DFT results

| Compound | Symmetry | System | measured | Theory | Remark | Result |
|---|---|---|---|---|---|---|
| WB2 | R-3m | - | WB2 (P6/mmm): volume 8.03 Å³/atom (diffraction) | DFT (r2SCAN) | - | atomic volume 9.1 Å³/atom |
| Ag2BiZnF8 | P2/m | - | - | r²SCAN shifted to the HSE06 gap | - | theoretical excess of the optical onset over the energy gap 0.13 eV; absorption threshold for vertical transitions at α = 10 μm⁻¹ 0.59 eV; direct contribution to the absorption coefficient at 589 nm 1.1 per μm; ideal solar cell efficiency for a 0.5 μm thick absorber with direct absorption only 8.9 % |
| ScNiRuIn | Pmmm | - | - | DFT (r2SCAN) | - | electric field gradient Vzz at Sc 1.99 ×10²¹ V/m²; quadrupole asymmetry parameter for scandium 0.62; Sc quadrupolar coupling constant CQ (absolute value) 10.6 MHz; highest Sc NQR frequency 2.18 MHz; electric field gradient Vzz at Ni -1.09 ×10²¹ V/m²; quadrupole asymmetry parameter for nickel 0.73 |
| CaAl2Te4 | P4/nbm | - | - | r²SCAN+rVV10 and r²SCAN | - | vibrational frequency with the highest IR intensity 289 1/cm; integrated molar absorption coefficient of the strongest IR band 939 km/mol; total infrared intensity 2352 km/mol; ωLO,max 373 1/cm |
| ilmenite CdSnO3 | - | absolute temperature 600 K | - | DFT (r2SCAN) | - | frequency below which phonons contribute 50% of κL 52 1/cm; frequency below which phonons contribute 90% of κL 146 1/cm |
| FeCoNi2 | Pmm2 | - | - | MS2 | - | magnetic moment per atom 1.46 μB/atom |
| AgSnSe | P2_1/c | - | - | r²SCAN+rVV10 | - | D(EF) with spin-orbit interaction 0.16 per eV per atom |
| Mg2VN3 | Cmc21 | S on N's site, site 8b at 0.15 0.18 0.58 | - | r²SCAN with HSE06 band edges | further charges may be stable | zero-phonon transition energy for hole capture by the q = 0 defect 2.27 eV; reorganization energy for hole capture by the q = 0 defect 0.41 eV; mean phonon energy of the q → q + 1 hole-capture transition with q = 0 88 meV; lower limit on the Huang–Rhys factor for hole capture by a center of charge 0 4.6; luminescence peak if a centre of charge 0 captures a hole radiatively 1.86 eV |
| Pb2HgCrO6 | P-1 | - | - | r²SCAN+rVV10 | - | avg. Bader vol. (Pb) 22.5 Å^3; avg. Bader vol. (Hg) 21.7 Å^3; avg. Bader vol. (Cr) 7.2 Å^3; avg. Bader vol. (O) 14.9 Å^3 |
| ZrGeTe4 | Cmc2_1 | - | - | r²SCAN+rVV10 | - | rms displacement u_rms of Zr along [100] at T = 298 K 0.083 Å; rms vibrational amplitude of Zr in the b direction at 298 K 0.100 Å; rms vibrational amplitude of zirconium in the c direction at 298 K 0.089 Å; rms displacement u_rms of Ge along [100] at T = 298 K 0.098 Å; rms vibrational amplitude of Ge in the b direction at 298 K 0.113 Å; rms vibrational amplitude of germanium in the c direction at 298 K 0.098 Å |
| Cr5AlC4 | P6_3/mmc | - | - | DFT (r2SCAN) | - | energy above the lowest-energy combination of other phases 53 meV atom⁻¹; DOS at the Fermi level 0.65 per eV per atom |
| VCr2C | Cmcm | - | - | DFT (r2SCAN) | - | absorptive part of the interband relative permittivity at 3 eV 21; absorptive part of the interband relative permittivity at 5 eV 11 |